Formula & Symmetry & Case & Theory & Remark & Result & experiment \\
\hline
cubic RuAuBe$_{2}$ & Fm-3m, No. 225 & - & r²SCAN & - & bulk elastic modulus 210 GPa & - \\
junction between InAsP (31.25% P) and Cd$_{0.875}$Mg$_{0.125}$S$_{0.8125}$Se$_{0.1875}$, strained to InP (110) & - & - & HSE06 + spin-orbit coupling & this method failed a lab check: barrier for electrons & conduction band lineup (second layer measured from the first layer) 0.139 eV & - \\
monoclinic zinc phosphorus triselenide & C2/c, No. 15 & - & r2SCAN+U+rVV10 & - & interlayer slip barrier per unit area 0.78 meV Å⁻²; sliding barrier ΔE$_{slide}$ (larger value if there are two inequivalent gaps) 0.78 meV Å⁻² & - \\
monoclinic Ba$_{2}$ScCl$_{7}$ & P2$_{1}$/c, No. 14 & - & r2SCAN+rVV10 & - & electric field gradient V$_{zz}$ at Sc -1.52 ×10²¹ V/m²; EFG asymmetry parameter η at the Sc site 0.77; abs(C$_{Q}$) for Sc 8.10 MHz; highest pure quadrupole resonance frequency of scandium 1.63 MHz & - \\
CoFeO2(OH)2 & C2/m & (100) surface & r2SCAN+rVV10 & - & E$_{surf}$ 0.6 J m-2 & - \\
Ca2Sb2O5 & Pnma & - & r²SCAN & - & E(VB) − E(VB−1) 0.00 eV & - \\
Mg4Ga2N & I41/amd & - & r²SCAN & - & interband imaginary permittivity ε″ at 3 eV 17; interband imaginary permittivity ε″ at 5 eV 5.9 & - \\
hexagonal Mn$_{3}$Fe$_{3}$Si$_{2}$B & P-62m, No. 189 & double counting: fixed, bands: r2scan, kelvin: 600 & r2SCAN+DMFT at 600 K with a fixed double counting & - & smaller of the magnetic-ion shares of the valence and conduction band edge states in DMFT, taken as 0 when no gap exists or a wide band sets it 0.00 % & - \\
hexagonal NbNi$_{3}$ & P6$_{3}$/mmc, No. 194 & - & r²SCAN & - & formation energy per atom -0.3 eV/atom & NbNi3 (Pmmn): formation enthalpy -127.2 kJ/mol, or -0.3296 eV/atom (powder, calorimetry) \\
monoclinic Ca$_{6}$Ga$_{2}$O(001) slab & P2$_{1}$/c, No. 14 & top layer half a plane of O, then 2 Ca & r²SCAN & - & outward shift δz of outer O atoms with respect to mid-slab -0.38 Å & - \\
orthorhombic SrTeSe$_{2}$ & Pmn2$_{1}$, No. 31 & - & r2SCAN and r2SCAN+rVV10 & - & electronic part of the relative permittivity (ε$_{el}$) 9.81; ionic permittivity 8.16; index of refraction (n) 3.13; birefringence 1.360; normal-incidence reflectivity from ε$_{∞}$ 0.266; electronic polarisability 22.4 Å³ per formula unit & - \\
monoclinic strontium thiocyanate & C2/c, No. 15 & native N interstitial & r2SCAN with HSE06 band edges & - & N$_{unpaired}$ (q = 0) 1; N$_{unpaired}$ (q = -1) 0.00; N$_{unpaired}$ (q = -2) 1; N$_{unpaired}$ (q = -3) 0.00 & - \\
tetragonal In$_{2}$AsP & P-4m2, No. 115 & P antisite on the In site & DD-RSH-CAM & further charges may be stable & (2+/1+) thermodynamic transition level above the valence band edge 0.79 eV; (2+/1+) thermodynamic transition level below the conduction band edge 0.13 eV & - \\
tetragonal hafnium(IV) oxide & P4$_{2}$/nmc, No. 137 & at 5 gigapascals & N12-SX & - & theoretical smallest direct gap 6.726 eV & HfO2 (monoclinic, P21/c) at ambient pressure: smallest direct gap 5.61 eV (powder, 300 K, diffuse reflectance) \\
NiCuAl & Imma & - & HSE06 & - & DOS near E$_{F}$ (about ±0.2 eV) 0.358 states/eV per atom & - \\
monolayer HfS2 on Ta2Se & - & - & r2SCAN+rVV10 & - & unrelaxed work of adhesion 0.365 J m-2; interface distance d 3.19 Å; work function Φ of the contact 3.78 eV; VL shift on addition of the two-dimensional layer 1.31 eV & - \\
orthorhombic SrCaTl(101) slab & Pnma, No. 62 & - & PBEsol & - & E$_{surf}$ 0.6 J m-2 & - \\
triclinic RbVO$_{2}$(IO$_{3}$)$_{2}$ & P-1, No. 2 & - & r²SCAN & - & rubidium 4p occupation number per atom 6.0; normalized first moment of the occupied Rb 4p projected density of states about the VBM -8.03 eV; vanadium 3d occupation number per atom 2.9; normalized first moment of the occupied V 3d projected density of states about the VBM -2.90 eV; iodine 5p occupation number per atom 2.2; normalized first moment of the occupied I 5p projected density of states about the VBM -4.96 eV & - \\
monoclinic Ba$_{6}$Te$_{5}$Se & C2/m, No. 12 & - & r2SCAN+rVV10 & - & barium 5p occupation number per atom 6.0; normalized first moment of the occupied Ba 5p projected density of states about the VBM -12.48 eV; tellurium 5s occupation number per atom 1.9; normalized first moment of the occupied Te 5s projected density of states about the VBM -9.26 eV; tellurium 5p occupation number per atom 5.4; normalized first moment of the occupied Te 5p projected density of states about the VBM -0.94 eV & - \\
orthorhombic Ti$_{2}$VAu & Ama2, No. 40 & - & r²SCAN & - & formation energy per atom -0.3 eV/atom & - \\
Ti$_{2}$PbC MAX phase(10-10) slab & - & top layer Pb (out of Ti$_{2}$Pb), then 2 Ti (out of Ti$_{2}$Pb) and 2 C & r²SCAN & - & direction-averaged surface stress (tensile positive) 2.7 N/m & - \\
tetragonal Ca$_{3}$Cu$_{4}$MgN$_{4}$ & P-4m2, No. 115 & - & r²SCAN & - & theoretical minimum direct band gap 0.57 eV & - \\
PdAu2Ga6 & Immm & - & r²SCAN & - & shear modulus 19.3 GPa; elastic modulus (E) 53.8 GPa; negative ratio of transverse to axial strain 0.39; calculated density 9.23 g cm⁻³; B 84.1 GPa; universal elastic anisotropy index 0.67 & - \\
rhombohedral Zn$_{3}$InGaO$_{6}$ & R3m, No. 160 & free carriers (electrons) & r2SCAN + spin-orbit coupling & - & Seebeck coefficient S at T = 900 K and doping concentration 1e+18 cm⁻³ -448 uV/K; Seebeck coefficient S at T = 900 K and doping concentration 1e+19 cm⁻³ -255 uV/K; Seebeck coefficient S at T = 900 K and doping concentration 1e+20 cm⁻³ -97 uV/K & - \\
YGaAl2N4 & Pmm2 & - & PBEsol & - & ε(0) 11 & - \\
orthorhombic Eu$_{2}$AuGe$_{3}$ & Fmmm, No. 69 & - & r²SCAN & - & Re ε$_{r}$ at 633 nm wavelength 9.9; dielectric loss factor ε″ at 633 nm wavelength 17 & - \\
NaMnScF6 & P42nm & - & r2SCAN+U & - & volume per atom 13 Å³/atom & - \\
C12H16N2O4 & P-1 & - & r2SCAN+rVV10 & - & formation energy per atom -0.2 eV/atom & - \\
rhombohedral CaMn$_{4}$O$_{8}$ & R-3m, No. 166 & - & r2SCAN+U & - & formation energy per atom -2.1 eV/atom & - \\
orthorhombic YTaN$_{2}$O(100) slab & Pnma, No. 62 & thickness t = 11.4 Å & r2SCAN+D3(BJ)-ATM & - & E$_{surf}$ 1.8 J m-2 & - \\
CrFe2Ni5 & I4/mmm & - & PBEsol+DMFT & - & largest paramagnetic-state d-shell local moment at long times 2.041 Bohr magnetons; largest equal-time local magnetic moment of any d shell 2.601 Bohr magnetons & - \\
orthorhombic La$_{4}$SnSe$_{2}$S & Imma, No. 74 & - & r2SCAN+rVV10 & - & Re ε$_{r}$ at 633 nm wavelength 3.1; dielectric loss factor ε″ at 633 nm wavelength 8.2 & - \\